Calculated properties

[r²SCAN+rVV10 with HSE06 band edges] Au(111) on ZrO2(110) (polar orthorhombic hafnia type): electron Schottky barrier = 2.94 eV; vs lab value: Au on ZrO2: Schottky barrier for electrons 3.5 eV (ALD film on (100) Si, internal photoemission)
[PET-OMAD-S (machine-learned potential)] tetragonal ZnHg2PbS4 (space group I-42m): ΔE_f = -0.4 eV atom⁻¹
[HSE06] orthorhombic NbCoSr4O8 (space group Cmmm): theoretical bandgap = 3.7 eV
[r2SCAN] tetragonal Pd6MnMg (space group I4mm): magnetisation μ_0M = 0.51 T, spin polarisation at the Fermi level = -39 %
[r2SCAN] tetragonal IrRhNbTa (space group I-4m2): occupation n_5d per Ta atom = 3.9, band center ε_5d − E_F of occupied Ta states = -2.71 eV, occupation n_4d per Nb atom = 4.2, band center ε_4d − E_F of occupied Nb states = -2.69 eV, occupation n_4d per Rh atom = 8.2, band center ε_4d − E_F of occupied Rh states = -3.00 eV
[PBEsol] tetragonal CuAgMg (space group P4/nmm) (remark: doubtful: it relaxed to a cell whose proportions differ from the given one's by over 8%): wavenumber of the lowest-lying optical phonon at the Brillouin zone centre (negative if imaginary) = 88.08 1/cm
[r²SCAN+rVV10 shifted to the HSE06 gap] monoclinic U2CeK3Se6 (space group C2/m): theoretical blueshift of the absorption onset from the bandgap = 0.00 eV, optical absorption edge at 10 μm⁻¹ (direct transitions only) = 1.22 eV, direct optical absorption coefficient α at λ = 589 nm = 10 per μm, maximum theoretical PV efficiency for a 0.5-micrometer-thick absorber (direct absorption only) = 31.3 %
[PBEsol] In2Al5P6As (space group R3m): mean atomic volume = 22 Å3/atom
[r2SCAN] ZnMn3N2 (space group P63/mmc): shortest Mn–N bond length = 2.03 Å, shortest Zn–Mn bond length = 2.72 Å
[r²SCAN+SOC] AgZn2GaO4 (space group I-42m) (remark: The undoped crystal's own electrons and holes change the coefficient by 10 μV/K or more up to 10¹⁹ per cm³ at 600 K and up to 10²⁰ at 900 K, and the second set's often at heavier doping and lower temperature too. Those values, of which some even have their sign reversed, hang on the gap, and on giving electrons and holes the same relaxation time. r2SCAN usually makes a gap too narrow. HSE06 gives these bands a gap of 1.60 eV): σ_aa/τ at zero doping and T = 300 K = 0.0010 ×10¹⁸ per Ω m s, σ_aa/τ at zero doping and T = 600 K = 0.20 ×10¹⁸ per Ω m s, σ_aa/τ at zero doping and T = 900 K = 1.2 ×10¹⁸ per Ω m s, c-axis electrical conductivity per relaxation time σ/τ of the undoped material at 300 K = 0.0011 ×10¹⁸ per Ω m s, c-axis electrical conductivity per relaxation time σ/τ of the undoped material at 600 K = 0.20 ×10¹⁸ per Ω m s, c-axis electrical conductivity per relaxation time σ/τ of the undoped material at 900 K = 1.3 ×10¹⁸ per Ω m s
[r2SCAN] ScMgAu6 (space group C2/m): mean imaginary dielectric constant ε₂ due to interband transitions at wavelengths of 800 to 2500 nm = 38
[r2SCAN] CsMoSbO6 (space group Ima2): V_zz(Cs) = -3.69 ×10²¹ V/m², asymmetry parameter η of the Cs EFG tensor = 0.55, magnitude of the Cs quadrupole coupling constant = 0.306 MHz, highest Cs NQR frequency = 0.064 MHz, V_zz(Mo) = 13.7 ×10²¹ V/m², asymmetry parameter η of the Mo EFG tensor = 0.27
[r²SCAN+SOC] tetragonal Ir4CoV5 (space group P4/mmm): μ_orb of Co (spins ∥ c) = 0.046 Bohr magnetons, orbital moment per Co atom (M ∥ a) = 0.044 Bohr magnetons
[r²SCAN+rVV10] P-3m1 Sb2Te(0001) on Cmcm Pd3S(001): shortest film–substrate distance = 2.57 Å, contact potential difference Φ(Sb2Te) − Φ(Pd3S) = 0.13 eV
[r2SCAN] La3GaSn6 (space group Cmmm): theoretical bandgap = 0.0 eV
[PET-OMat-S (machine-learned potential)] monoclinic GaCuAg (space group Cc): Hill shear modulus = 13.78 GPa, Hill-averaged Young's modulus = 39.35 GPa, Hill-averaged Poisson ratio = 0.428, isotropic aggregate V_P = 3.537 km s⁻¹, isotropic aggregate V_S = 1.254 km s⁻¹, Debye temperature derived from elastic moduli = 171.2 K
[r2SCAN] InAlTeO6 (space group P-31c): elastic stiffness constant C11 = 351 GPa, elastic stiffness constant C12 = 140 GPa, elastic stiffness constant C13 = 109 GPa, elastic stiffness constant C33 = 239 GPa, elastic stiffness constant C44 = 87.2 GPa, elastic stiffness constant C15 = 9.4 GPa
[HSE06] non-crystalline HfSiO4, Zr on the Hf site (ZrHf), mean of the individual site values (remark: this method missed its lab check; a learned potential made the glass; only 1 of 6 sites gave a value): vertical level position in the gap measured from E_V, charge change 0 to +1 = -0.45 eV, unrelaxed charge transition level, energy below E_CBM, 0 → +1 in the 0 geometry = 6.31 eV, vertical level position in the gap measured from E_V, charge change 0 to -1 = 6.27 eV, unrelaxed charge transition level, energy below E_CBM, 0 → -1 in the 0 geometry = -0.34 eV
[r²SCAN and r²SCAN+rVV10] hexagonal BiTeCl (space group P6_3mc): electronic dielectric constant = 8.31, phonon contribution to the static permittivity = 15.8, index of refraction (n) = 2.88, birefringence = 0.811, reflectivity below the band gap = 0.235, electronic polarizability α_e = 16.8 Å³ per formula unit
[HSE06] amorphous Si2N2O, O on N's site (remark: this method failed its lab check in oxides; a learned potential made the glass): site-to-site spread (1σ) of the (+1/0) transition level above the valence band maximum = 0.14 eV, site-to-site spread (1σ) of the (0/-1) transition level above the valence band maximum = 0.93 eV
[HSE06] baddeleyite-type HfO2, Zr on the Hf site next to Ca on the Hf site (ZrHf–CaHf): complex binding energy (positive = bound) for E_F = E_v + E_g/2 = 0.05 eV, complex binding energy (positive = bound) for n-type limit, E_F = E_c = -0.05 eV
[r2SCAN] VCr4Ga (space group C2/m): elastic stiffness constant C11 = 216 GPa, elastic stiffness constant C12 = 39.9 GPa, elastic stiffness constant C13 = 57.4 GPa, elastic stiffness constant C22 = 221 GPa, elastic stiffness constant C23 = 57.3 GPa, elastic stiffness constant C33 = 260 GPa
[HSE06] orthorhombic TaAl2LiO6 (space group Pnnm): theoretical lowest direct band-gap energy E_dir = 5.508 eV
[r²SCAN+rVV10] C13SbN2H11Br2 (space group Cm): mean atomic volume = 12 Å3/atom; vs lab value: volume 12.23 Å³/atom (120 K, diffraction)
[r2SCAN] tetragonal ordered NiIn0.2Al0.8 (space group P4/mmm): R at λ = 450 nm = 50 %, R at λ = 550 nm = 42 %, R at λ = 633 nm = 33 %, R at λ = 650 nm = 34 %
[HSE06] amorphous La2O3, interstitial Au, mean over sites (remark: this method missed its lab check; a learned potential made the glass): vertical level position in the gap measured from E_V, charge change +3 to +2 = 3.74 eV, unrelaxed charge transition level, energy below E_CBM, +3 → +2 in the +3 geometry = 0.99 eV, vertical level position in the gap measured from E_V, charge change +2 to +1 = 2.58 eV, unrelaxed charge transition level, energy below E_CBM, +2 → +1 in the +2 geometry = 2.18 eV, vertical level position in the gap measured from E_V, charge change 0 to +1 = 1.27 eV, unrelaxed charge transition level, energy below E_CBM, 0 → +1 in the 0 geometry = 3.46 eV
[PET-OMat-S (machine-learned potential)] half-Heusler CuMgSb (space group F-43m): mean atomic volume = 20 Å3/atom; vs lab value: volume 19.55 Å³/atom (diffraction)
[r2SCAN] cubic CuPd7 (space group Fm-3m): N(E_F) = 1.20 per eV per atom
[r2SCAN] rhombohedral TiTaP3O12 (space group R3c): position of the strongest Raman peak = 1003 1/cm, percentage share of the strongest Raman line in the spectrum's area = 17, Raman scattering efficiency S of the strongest mode = 130 ×10⁻⁹ per cm per sr, total Raman efficiency S_tot = 770 ×10⁻⁹ per cm per sr, average high-frequency dielectric constant ε_∞ = 3.33
[r2SCAN] NaHg2O2I (space group P6222): shear modulus = 12.3 GPa, Young modulus = 33.2 GPa, Poisson's ratio (μ) = 0.35, density = 7.40 g/cc, bulk modulus = 34.3 GPa, elastic anisotropy (universal index) = 4.1
[r2SCAN] rhombohedral GaPt8Ba3 (space group R3m): unscreened free-electron (Drude) plasma energy = 3.24 eV, minimum Drude plasma frequency over polarization directions = 3.09 eV, lowest plasmon frequency = 11.76 eV, solar absorptance of an opaque sample = 48 %, fraction of daylight transmitted by a 10-nm-thick film = 22 %, hyperbolic bandwidth = 0.00 eV
[r2SCAN] trigonal V2RhK3O8 (space group P-3m1): shortest V–O bond length = 1.65 Å, shortest Rh–O bond length = 2.02 Å, shortest K–O bond length = 2.57 Å